First-principles data

Q: What does G0W0 with the Bethe-Salpeter equation (from r2SCAN) give for beta-GaO(OH)?
A: The computed optical band gap (G0W0-BSE) is 5.73 eV, the lowest direct exciton energy (G0W0+BSE) is 5.73 eV and the computed electron–hole binding energy counted in the optical gap E_opt is 0.29 eV.
When GaO(OH) (Pnma) is measured, the band gap is 4.9 eV (nanostructure, UV-vis absorption).